According to PET-OMAD-S (machine-learned potential), As1 Ga2 Sb1 [P3m1] (at 4 GPa) has a volume of 24.0 Å^3/atom. At the r2SCAN meta-GGA level, Ca1 Ge2 Li4 Mg2 N6 [P1̄] shows a volume of 11.2 Å^3/atom. According to r2SCANh, Ge1 La2 O2 P2 [P4̄m2] has a volume of 19.8 Å^3/atom. At the DFT (PBEsol) level, Ga1 O6 Sc1 W1 [P3̄1c] shows a volume of 11.1 Å^3/atom. At the SevenNet-l3i5 (machine-learned potential) level, CrAu4 [C2/m] (+3% biaxial strain in the (001) plane) shows a volume of 17.7 Å^3/atom. At the DFT-LDA level, zincblende CdTe [F4̄3m] shows a volume of 33.2 Å^3/atom. Experiment gives CdTe (F-43m) a volume of 34.01 Å³/atom (diffraction). According to HSE06 hybrid DFT, Cd1 Mg1 Pt2 [I4/mmm] has a volume of 16.3 Å^3/atom. At the r2SCAN meta-GGA level, Cu2 S2 Se2 Si1 Zn1 [C2] shows a volume of 19.4 Å^3/atom. At the DFT (PBEsol) level, Cr3Se4 [R-3] shows a volume of 17.7 Å^3/atom. According to DFT (PBEsol), Mg1 O3 V1 [R3̄] (magnetic moments reversed on every other (101̄0) plane) (remark: doubtful: the cells may be in different spin or electronic states, so their differences needn't come from the stated change) has a volume of 9.8 Å^3/atom. Experimentally, Mg1 O3 V1 (Cmmm) has a volume of 13.88 Å³/atom (diffraction). According to r2SCAN meta-GGA, Al1 Hf1 Nb2 [P4/mmm] has a volume of 18.4 Å^3/atom. According to DFT (PBEsol), α-quartz SiO2 [P3221] has a volume of 12.8 Å^3/atom. When it is measured, the volume is 12.56 Å³/atom (diffraction).